Lanthanum has an ionization energy of 5.58 eV. The element cerium has an ionization energy of 5.54 eV. Tables give the ionization energy of praseodymium as 5.47 eV. In the gas phase, neodymium has an ionization energy of 5.53 eV as a free atom.